rhombohedral Sc4NiRh2Au (R-3m) by r2SCAN meta-GGA => formation energy relative to the convex hull 49 meV per atom, cohesive energy of the solid 5.20 eV per atom, Fermi-level density of states 0.58 per eV per atom, Sommerfeld constant without mass enhancement 10.96 mJ/(mol K²), mass density 7.79 g/cm3, spin-orbit-corrected formation energy per atom -0.829 eV per atom
monoclinic YSc2Se4 (P2/m) by r2SCAN meta-GGA => formation energy relative to the convex hull 2 meV per atom, cohesive energy of the solid 5.22 eV per atom, Fermi-level density of states 0.30 per eV per atom, Sommerfeld constant without mass enhancement 4.90 mJ/(mol K²), mass density 4.81 g/cm3
Y2AsSe (Pmmn) by r2SCAN meta-GGA => frequency of the lowest Γ-point optical mode (negative values denote imaginary frequencies) 79.40 cm^-1, direction-averaged CLTE at room temperature 10.40 10⁻⁶/K, macroscopic Grüneisen parameter at room temperature 1.544, molar heat capacity at constant pressure and 300 K 97.56 J/(mol K), entropy S at T = 298.15 K 141.40 J/(mol K)
quaternary Heusler MnFeCoSi by r2SCAN meta-GGA => constant-volume heat capacity at 50 K 6.8 J/(mol K), constant-volume heat capacity at 100 K 36.8 J/(mol K), constant-volume heat capacity at 200 K 74.4 J/(mol K), constant-volume heat capacity at 298 K 86.8 J/(mol K), constant-volume heat capacity at 600 K 96.4 J/(mol K), constant-volume heat capacity at 1000 K 98.4 J/(mol K)
DyFe5P3 (Pnma) by r2SCAN meta-GGA => formation energy relative to the convex hull 13 meV per atom, Fermi-level density of states 0.46 per eV per atom, Sommerfeld constant without mass enhancement 9.81 mJ/(mol K²), mass density 7.44 g/cm3, total moment (4f moments not included) 0.00 μB per formula unit
La2O3–Al2O3 glass (81 mol% La2O3, 19 mol% Al2O3) by r²SCAN+rVV10 (remark: a learned potential made the glass) => S_vib at room temperature 2.97 k_B per atom, zero-point energy (ZPE) 55.4 meV per atom
orthorhombic SrRh2H7 (Cmmm) by r2SCAN meta-GGA => formation energy relative to the convex hull 14 meV per atom, cohesive energy of the solid 3.27 eV per atom, Fermi-level density of states 0.07 per eV per atom, Sommerfeld constant without mass enhancement 1.8 mJ/(mol K²), mass density 5.66 g/cm3
tetragonal VPd2Cu (P4/mmm) by DFT (PBEsol) => frequency of the lowest Γ-point optical mode (negative values denote imaginary frequencies) 109.9 cm^-1, direction-averaged CLTE at room temperature 10.75 10⁻⁶/K, macroscopic Grüneisen parameter at room temperature 2.144, molar heat capacity at constant pressure and 300 K 98.44 J/(mol K), entropy S at T = 298.15 K 131.12 J/(mol K)
tetragonal Hf2TiPd9 (P4/mmm) by r2SCAN meta-GGA => formation energy relative to the convex hull 12 meV per atom, cohesive energy of the solid 5.32 eV per atom, Fermi-level density of states 0.16 per eV per atom, Sommerfeld constant without mass enhancement 4.7 mJ/(mol K²), mass density 12.21 g/cm3, spin-orbit-corrected formation energy per atom -0.794 eV per atom
monoclinic Hf3CuSi3 (C2/m) by r2SCAN meta-GGA => formation energy relative to the convex hull 9 meV per atom, cohesive energy of the solid 6.05 eV per atom, Fermi-level density of states 0.33 per eV per atom, Sommerfeld constant without mass enhancement 5.39 mJ/(mol K²), mass density 10.07 g/cm3, spin-orbit-corrected formation energy per atom -0.764 eV per atom
tetragonal SrRuO4 (I41/amd) by r2SCAN meta-GGA => constant-volume heat capacity at 50 K 32.4 J/(mol K), constant-volume heat capacity at 100 K 70.8 J/(mol K), constant-volume heat capacity at 200 K 103.8 J/(mol K), constant-volume heat capacity at 298 K 118.8 J/(mol K), constant-volume heat capacity at 600 K 138.6 J/(mol K), constant-volume heat capacity at 1000 K 145.2 J/(mol K)
monoclinic Ca2Mg(BO3)2 (C2/m) by r2SCAN meta-GGA => vibrational entropy at 50 K 7 J/(mol K), vibrational entropy at 100 K 36 J/(mol K), vibrational entropy at 200 K 110 J/(mol K), vibrational entropy at 298 K 175 J/(mol K), vibrational entropy at 600 K 322 J/(mol K), vibrational entropy at 1000 K 450 J/(mol K)
tetragonal BaCoGe3 (I4mm) by r2SCAN meta-GGA => formation energy relative to the convex hull 120 meV per atom, cohesive energy of the solid 3.98 eV per atom, Fermi-level density of states 0.38 per eV per atom, Sommerfeld constant without mass enhancement 4.50 mJ/(mol K²), mass density 6.82 g/cm3
cubic MgZrIrAl (F-43m) by r2SCAN meta-GGA => frequency of the lowest Γ-point optical mode (negative values denote imaginary frequencies) 150.9 cm^-1, direction-averaged CLTE at room temperature 9.042 10⁻⁶/K, macroscopic Grüneisen parameter at room temperature 1.817, molar heat capacity at constant pressure and 300 K 91.48 J/(mol K), entropy S at T = 298.15 K 113.32 J/(mol K)
tetragonal TiNbFe2 (P4/mmm) by r2SCAN meta-GGA => formation energy relative to the convex hull 88 meV per atom, cohesive energy of the solid 5.19 eV per atom, Fermi-level density of states 0.82 per eV per atom, Sommerfeld constant without mass enhancement 7.68 mJ/(mol K²), mass density 7.44 g/cm3
hexagonal VSn2 (P6422) by PBEsol+DMFT => Sommerfeld coefficient 16.257 mJ/(mol K²)
Cd4AsPI2 (I-42m) by r²SCAN+rVV10, harmonic, at constant volume => lattice specific heat at 298 K in the harmonic approximation (r2SCAN) 191.2 J/(mol K)
rhombohedral BaNi12B6 (R-3m) by r2SCAN meta-GGA => vibrational entropy at 50 K 19 J/(mol K), vibrational entropy at 100 K 97 J/(mol K), vibrational entropy at 200 K 274 J/(mol K), vibrational entropy at 298 K 418 J/(mol K), vibrational entropy at 600 K 714 J/(mol K), vibrational entropy at 1000 K 948 J/(mol K)
tetragonal Hf8Co (I4/mmm) by PBEsol+DMFT => Sommerfeld coefficient 32.274 mJ/(mol K²)
orthorhombic YAgIn (Pnma) by r2SCAN meta-GGA => formation energy relative to the convex hull 14 meV per atom, cohesive energy of the solid 3.63 eV per atom, Fermi-level density of states 0.45 per eV per atom, Sommerfeld constant without mass enhancement 3.15 mJ/(mol K²), mass density 7.32 g/cm3
tetragonal ZrPt2Zn2 (I4/mmm) by r2SCAN meta-GGA => formation energy relative to the convex hull 80 meV per atom, cohesive energy of the solid 4.74 eV per atom, Fermi-level density of states 0.41 per eV per atom, Sommerfeld constant without mass enhancement 4.80 mJ/(mol K²), mass density 12.12 g/cm3, spin-orbit-corrected formation energy per atom -0.724 eV per atom
ε-GaSe by r²SCAN+rVV10 => vibrational entropy at 50 K 8.8 J/(mol K), vibrational entropy at 100 K 25.2 J/(mol K), vibrational entropy at 200 K 52.0 J/(mol K), vibrational entropy at 298 K 70.0 J/(mol K), vibrational entropy at 600 K 103.8 J/(mol K), vibrational entropy at 1000 K 129.0 J/(mol K); vs experiment: standard entropy 71.7 J/(mol K) (298 K, low-temperature calorimetry)
orthorhombic Zr3NiO (Cmcm), ε_biax = +2% in the (001) plane by PBEsol+DMFT => Sommerfeld coefficient 9.185 mJ/(mol K²)
Hg3ZnTe4 (I-42m) by r²SCAN+rVV10, harmonic, at constant volume => lattice specific heat at 298 K in the harmonic approximation (r2SCAN) 195.2 J/(mol K)